Computed values

C7H8ClN3O4S2 (P21) | hybrid DFT (HSE06) | computed VBM–CBM gap: 4.27 eV
Ga2BAs3O12 (No. 176) | r²SCANh | computed VBM–CBM gap: 5.08 eV
KLi6RhO6 (R-3m) | hybrid DFT (HSE06) | computed VBM–CBM gap: 1.31 eV
IrCr(100) surface (No. 51), 10.4-Å-thick slab | hybrid DFT (HSE06) | computed VBM–CBM gap: 0.00 eV
Fe4(C2O4)(PO4)2·2H2O (No. 14) | hybrid DFT (HSE06) | computed VBM–CBM gap: 2.90 eV
Y12Rh6In (Im-3) | DFT (r2SCAN) | computed VBM–CBM gap: 0.00 eV
Ag4SrBaGe2Si2 (No. 38), biaxial ε∥ = +1.5%, (001) plane | hybrid DFT (HSE06) | computed VBM–CBM gap: 0.00 eV
CdI2-type SnSe2 | hybrid DFT (HSE06) | computed VBM–CBM gap: 1.28 eV [measured: band gap = 1.0 eV (1T layered hexagonal (trigonal), optical absorption)]
BiSbSe3 (P21/m) | rVV10 | computed VBM–CBM gap: 0.45 eV
V2TaHfC4 (No. 65) | hybrid DFT (HSE06) | computed VBM–CBM gap: 0.00 eV
MgAgSr2 (No. 38) | MS-PBEl | computed VBM–CBM gap: 0.00 eV
Ti2PtSe6 (C2/m), at 3 GPa | HSE06+D3(BJ) | computed VBM–CBM gap: 0.00 eV
NiPd3Sb2 (Cmc21) | hybrid DFT (HSE06) | computed VBM–CBM gap: 0.00 eV
BiSnK (No. 186) | hybrid DFT (HSE06) | computed VBM–CBM gap: 0.14 eV
RhFe2Cr (No. 25) | DFT (r2SCAN) | computed VBM–CBM gap: 0.00 eV
ZnAu2RhSc4 (No. 166) | DFT (r2SCAN) | computed VBM–CBM gap: 0.00 eV
V2CeO5 (No. 55) | DFT (r2SCAN) | computed VBM–CBM gap: 0.00 eV
WTa2SiC4 (No. 156), biaxial ε∥ = +0.8%, (0001) plane | hybrid DFT (HSE06) | computed VBM–CBM gap: 0.00 eV
HgCs2ClBr3 (No. 71) | hybrid DFT (HSE06) | computed VBM–CBM gap: 2.18 eV
Zn4Au2Pt3Rh3 (No. 139) | SOGGA | computed VBM–CBM gap: 0.00 eV
AlIn6AsP2Sb4 (No. 8) | BLYP | computed VBM–CBM gap: 0.00 eV
InRuMg2 (No. 194) | WC | computed VBM–CBM gap: 0.00 eV
Pu2Ba3O7 (No. 139) | hybrid DFT (HSE06) | computed VBM–CBM gap: 3.54 eV
NpTl3Sb3S8 (No. 166) | r²SCAN+rVV10 | computed VBM–CBM gap: 0.47 eV